r2SCAN shifted to the HSE06 gap predicts that LuSc(BO₃)₂ in R3̄ has a RI (long-wavelength limit) of 1.79, an electronic dielectric constant of 3.21, a n at 589 nm of 1.81, a birefringence in the long-wavelength limit of 0.057, a birefringence (λ = 589 nm) of 0.059 and a constringence of 60.
mTASK predicts that BiScS₃ in P2₁/m has an electron effective mass of 0.96 m_0.
r2SCAN meta-GGA predicts that LiMgCr₆GaC₃ in Ama2 has a rigidity modulus of 77 GPa and a Young's modulus of 182 GPa.
r2SCAN meta-GGA gives the 189Os Mössbauer parameters of KOsF₈ in P4/nmm an Os Mössbauer isomer shift with respect to the ¹⁸⁹Ir source of -1.24 mm/s.
OFR2 predicts that Tl3VS4 in I-43m has a volume per atom of 26 Å³/atom. Experimentally, it has a volume of 26.41 Å³/atom (diffraction).
r2SCAN meta-GGA predicts that LiRhP2O7 in P21 has an effective hole mass along a direction tilted 7° from the normal to the b–c plane of 5.5 m_0, a hole effective mass along b of 9.8 m_0 and a hole band mass in a direction inclined at 7° to [001] of 23 m_0.
r2SCAN+U gives monoclinic double perovskite Lu₂NiMnO₆ an average on-site force constant of Lu of 230 N/m, an average on-site force constant of Ni of 224 N/m, an average on-site force constant of Mn of 473 N/m and an average on-site force constant of O of 205 N/m.
HSE06 hybrid DFT predicts that MgCdSn2SbAs3 in Cm (remark: doubtful: it includes the strain energy of another functional's geometry) has a ΔH_f of -0.2 eV atom⁻¹.
r2SCAN meta-GGA predicts that Rh₆PtGa in C2/m has an ε_2^inter(0.5 eV) of 195, an ε_2^inter(0.75 eV) of 140, an ε_2^inter(1 eV) of 104, an ε_2^inter(1.25 eV) of 79, an ε_2^inter(1.5 eV) of 57 and an ε_2^inter(2 eV) of 30.
r2SCAN meta-GGA predicts that TiFeIr₄Zn₂ in P4/mmm has a saturation magnetisation μ_0M_s of 0.45 T and a spin polarization ratio at the Fermi level of 48 %.
r2SCAN+rVV10 gives V₃B₂(201) covered by LaSn₃(110) a separation work of 2.34 J/m², a d_min (film–substrate) of 2.32 Å and a contact potential difference Φ(LaSn₃) − Φ(V₃B₂) of -0.32 eV.
r2SCAN meta-GGA predicts that Ni6Al3Si in P21/m has an ε_2^inter(3 eV) of 8.5 and an ε_2^inter(5 eV) of 11.
r2SCAN meta-GGA predicts that Sc5MoN6 in C2/m has a compression modulus of 222 GPa.
DFT (PBEsol) gives Cs₂RbAsF₆ in Fm3̄m a lowest ω_opt(Γ) (< 0 if imaginary) of -55.09 cm^-1.
r2SCAN meta-GGA predicts that La₃Au₄Zn₇ in C2/m has a volume-normalised absorption cross-section of a small spherical particle in water over 400–700 nm of 20 μm²/μm³ and a volume-normalised absorption cross-section of a small spherical particle in water over 700–1350 nm of 4.4 μm²/μm³.
r2SCAN meta-GGA predicts that HfZrRu in I4mm has an ε_2^inter(0.5 eV) of 73, an ε_2^inter(0.75 eV) of 35, an ε_2^inter(1 eV) of 24, an ε_2^inter(1.25 eV) of 19, an ε_2^inter(1.5 eV) of 16 and an ε_2^inter(2 eV) of 21.
M06-SX predicts that BeMg2ZnS4 in P-42m (remark: doubtful: it includes the strain energy of another functional's geometry) has an enthalpy of mixing ΔH_mix from the P4̄3m end members BeZn₃S₄ and BeMg₃S₄ of 5.743 meV atom⁻¹.
MACE-MPA-0 (machine-learned potential) gives In6AlP6Sb in R3m a lowest ω_opt(Γ) (< 0 if imaginary) of 26.14 cm^-1.
r2SCAN meta-GGA predicts that YScS₃ in Pnma (600 K) has a phonon frequency at which cumulative κ_lat reaches 50% of the total of 61 cm^-1 and a phonon frequency at which cumulative κ_lat reaches 90% of the total of 248 cm^-1.
r2SCAN meta-GGA predicts that the 193Ir Mössbauer parameters of Mo₂Co₃Ir₃ in Pm has a mean isomer shift δ with respect to metallic iridium of 1.19 mm/s.
HSE06 hybrid DFT gives a substitutionally disordered alloy of BaₓCa₁₋ₓMoO₄ (x = 0.75) in I4₁/a a band gap from the valence band maximum to the conduction band edge near k = (0.38, 0.36, 1) of 5.56 eV.
DFT (PBEsol) gives Fe4Co7Pt3 in P4mm a ΔH_f of 0.0 eV atom⁻¹.
r2SCAN meta-GGA gives Pb3GeS4 in Amm2 a lowest ω_opt(Γ) (< 0 if imaginary) of -122.7 cm^-1, a mean electronic dielectric constant ε_∞ of 12.67 and a directionally averaged long-wavelength refractive index of 3.559.
r2SCAN+rVV10 gives FrFe₂S₃ in Cmcm a volume per atom of 26 Å³/atom.
r2SCAN+rVV10 predicts that Sc₃OCl₇ in P3m1 has a d_NN(Sc–O) of 2.01 Å and a d_NN(Sc–Cl) of 2.49 Å.
r2SCAN + spin-orbit coupling predicts that Sr₂PdTiO₆ in I4/m (remark: The undoped crystal's own electrons and holes change the coefficient by 10 μV/K or more up to 10¹⁸ per cm³ at 600 K and up to 10¹⁹ at 900 K, and the second set's often at heavier doping and lower temperature too. Those values, of which some even have their sign reversed, hang on the gap, and on giving electrons and holes the same relaxation time. r2SCAN usually makes a gap too narrow. HSE06 gives these bands a gap of 2.27 eV) has an intrinsic σ/τ at 600 K of 0.0019 ×10¹⁸ per Ω m s and an intrinsic σ/τ at 900 K of 0.088 ×10¹⁸ per Ω m s.
HSE06+D3 predicts that HfSnO₄ in P2/c has a ΔH_f of -2.7 eV atom⁻¹.
r2SCAN with HSE06 band edges predicts that O vacancy in Hf7ZrO16 in P-1 (site 2i at 0.24 0.95 0.36, in the growth that favours it most) (remark: further charges may be stable) has a defect formation energy at mid-gap of -0.58 eV.
DFT (PBEsol) predicts that Ta2WGe2 in P4/mbm (+1.5% biaxial strain in the (001) plane) has a volume per atom of 16 Å³/atom.
r2SCAN meta-GGA predicts that BaVO2(PO4) in P21/c has a Pugh's ratio B/G of 2.17, a longitudinal sound velocity of 5.28 km/s, a transverse acoustic velocity of 2.82 km/s, a Debye-averaged speed of sound of 3.15 km/s, a characteristic Debye temperature Θ of 391 K and an amorphous limit of the lattice thermal conductivity of 1.1 W m-1 K-1.
r2SCAN meta-GGA gives the (100) surface of TiGe in Pnma (Ti termination above Ge) an outward displacement of the outermost Ti atoms relative to the slab centre of -0.45 Å.
r2SCAN+rVV10 predicts that MgAu(110) covered by PdGe(101) has a separation work of 2.08 J/m², a d_min (film–substrate) of 2.62 Å and a contact potential difference Φ(PdGe) − Φ(MgAu) of 0.532 eV.